MoTe3SeI (P-1) | rev-vdW-DF2 | volume: 31.0 Å³ per atom
monoclinic Zr2MgNaF11 (Cm, #8) | DFT (r2SCAN) | volume: 14.0 Å³ per atom
beta-cristobalite SiO2 (I-42d) | PET-OMAD-S (machine-learned potential) | volume: 15.2 Å³ per atom [experiment: SiO2 (P3121): volume 12.58 Å³/atom (diffraction)]
cubic NiLi2Ge (F-43m, #216) | DFT (r2SCAN) | volume: 12.1 Å³ per atom
tetragonal Bi2GaBa5 (I4/mcm, #140) | DFT (r2SCAN) | volume: 43.1 Å³ per atom
ε-HfH2 (I4/mmm), +1.6% biaxial strain in the (001) plane | DFT (r2SCAN) | volume: 8.7 Å³ per atom [experiment: unstrained HfH2 (I4/mmm): volume 8.77 Å³/atom (diffraction)]
rhombohedral RhTe6Br3 (R-3c, #167) | r²SCAN+D4 | volume: 31.3 Å³ per atom
cubic SnLa3SrSe3 (Pm-3m, #221) | r²SCAN+rVV10 | volume: 30.7 Å³ per atom
sphalerite-type cadmium(II) telluride | MACE-MPA-0 (machine-learned potential) | volume: 36.8 Å³ per atom [experiment: volume 34.01 Å³/atom (diffraction)]
half-Heusler TiNiSn (F-43m), at 7.5 GPa | DFT (PBEsol) | volume: 16.0 Å³ per atom [experiment: TiNiSn (F-43m) at ambient pressure: volume 17.47 Å³/atom (diffraction)]
tetragonal Sn3AuBa (P4/nmm, #129) | DFT (r2SCAN) | volume: 28.9 Å³ per atom [experiment: Sn3AuBa (I4mm): volume 27.75 Å³/atom (293 K, diffraction)]
triclinic SnCsPO4 (P-1, #2) | DFT (r2SCAN) | volume: 21.0 Å³ per atom